Q: What does r2SCAN give for Y3PdPt2 in Cmmm?
A: The atomic volume is 21.2 Å³ per atom.

When Ca3Ga2Si3O12 (Ia-3d) is measured, the volume is 10.85 Å³/atom (diffraction).
Task: estimate the r2SCAN+rVV10 result for Ca3Ga2Si3O12 garnet.
Answer: atomic volume 10.7 Å³ per atom